compound  space group  case  functional  remark  mean electron effective mass [electron masses]  experimental value
Mg3P2  P-3m1  -  SCAN  -  0.34  -
gallium monoarsenide (GaAs)  -  -4.5% biaxial strain parallel to (111)  DFT-PBE  doubtful: the gap is so narrow that the bands may be inverted  0.03  unstrained GaAs (zinc blende, F-43m): electron mass = 0.067 m_e (literature value)
PbCdTe$_2$  R3m  -  PBEsol+D3  -  0.28  -
ScSbO$_4$  I4$_1$md  -  DFT (r2SCAN)  -  0.38  -
gallium monosulfide (GaS)  R$\bar{3}$m  -  PBE+D4  -  0.19  -
Ga$_2$AlAs$_3$  I$\bar{4}$m2  +2.25% axial strain along [100] at fixed cross-section  DFT-PBEsol  -  0.04  -
K2O6BrCl  R3m  -  DFT-PBEsol  -  0.95  -
LuAsOI  P-3m1  -  DFT (r2SCAN)  -  0.16  -
ilmenite-type magnesium metasilicate  -  P = 6 GPa  DFT-PBE  -  0.40  -
CrSeS  C2/m  -  r2SCAN+rVV10  -  0.46  -
bismuth disulfide (BiS$_2$)  C2/m  -  r2SCAN+D4  -  0.55  -
Cd$_3$HgS$_4$  P$\bar{4}$m2  -  DFT-PBEsol  -  0.07  -